Simulation summary

r2SCAN run on monoclinic La2Ti2O7 (C2/m, #12) finished: electron effective mass me* at 19° to [10−1] = 2.6 m₀, electron effective mass me* at 2° to [101] = 3.8 m₀, electron effective mass along b = 10 m₀
r2SCAN run on orthorhombic TaZn16 (Cmcm, #63) finished: computed band gap Eg = 0.0 eV
r2SCAN run on Sc2Pd2Zn3 (C2/m) finished: Sc 3d orbital occupancy per atom = 1.9, centroid of the occupied Sc 3d PDOS (EF = 0) = -2.05 eV, Pd 4d orbital occupancy per atom = 9.4, centroid of the occupied Pd 4d PDOS (EF = 0) = -3.67 eV, Zn 3d orbital occupancy per atom = 10, centroid of the occupied Zn 3d PDOS (EF = 0) = -7.42 eV
HSE06+D3(BJ) run on monoclinic ordered YOI0.75Br0.25 (Cm, #8) finished: computed band gap Eg = 3.1 eV
r2SCAN run on orthorhombic USb2 (Pnma, #62) finished: total magnetic moment per atom = 0.8 μB per atom
r2SCAN run on Zr6CoCu (I4/mmm) finished: g(EF) = 0.69 per eV per atom
PET-OMat-S (machine-learned potential) run on tetragonal Fe7Co5PdNi (P4mm, #99) finished: heat of formation = 0.0 eV/atom
r2SCAN with HSE06 band edges run on monoclinic SrGa2O4 (P21/c, #14), O_i finished: 0–0 transition energy for hole capture starting from charge state -1 = 2.99 eV, Franck-Condon shift dFC for capture of a hole by a center of charge -1 = 2.28 eV
LDA run on monoclinic ordered Cs1.5K0.5AgSb (Pm, #6) (remark: doubtful: it includes the strain energy of another functional's geometry) finished: heat of formation = -0.4 eV/atom
r2SCAN run on Mg6ZnFe17O31N (P1) finished: largest atomic magnetic moment = 3.79 μB, saturation magnetisation μ_0M_s = 0.10 T, energy gain of the FM state over the most stable alternative spin configuration = -364 meV per magnetic atom
HSEsol run on tetragonal K2PdCl4 (P4/mmm, #123) finished: computed band gap Eg = 3.1 eV; vs lab value: optical gap 1.83 eV (single crystal, 8 K, optical absorption)
HSEsol+SOC run on tetragonal TiPtPd2 (P4/mmm, #123) finished: softest optical mode frequency at q = 0 (negative if unstable) = 126.4 cm-1
HSE06 run on FeTiTe2 (Pmna) finished: computed band gap Eg = 0.0 eV
vdW-DF2 run on tetragonal YNi2B2C (I4/mmm, #139) finished: heat of formation = -0.5 eV/atom
r2SCAN run on hexagonal SrLa5Sn3 (P63/mcm, #193) finished: mean atoms-in-molecules (AIM) basin volume for Sr = 22.3 Å^3, mean atoms-in-molecules (AIM) basin volume for La = 28.1 Å^3, mean atoms-in-molecules (AIM) basin volume for Sn = 44.5 Å^3
MS2 run on fluorite CdF2 (Fm-3m) finished: isotropic modulus of rigidity = 32.5 GPa, effective isotropic Young modulus Y = 88.7 GPa, isotropic Poisson ratio ν = 0.364, elastic stiffness constant C11 = 184 GPa, elastic stiffness constant C12 = 71.3 GPa, elastic stiffness constant C13 = 71.3 GPa; vs lab value: shear modulus 33.01 GPa (fluorite, 295 K, Hill average of single-crystal constants, ultrasonic pulse), Poisson's ratio 0.358 (fluorite, 295 K, Hill average of single-crystal constants, ultrasonic pulse), C11 184 GPa (cubic), C12 66.2 GPa (fluorite, single crystal, 295 K)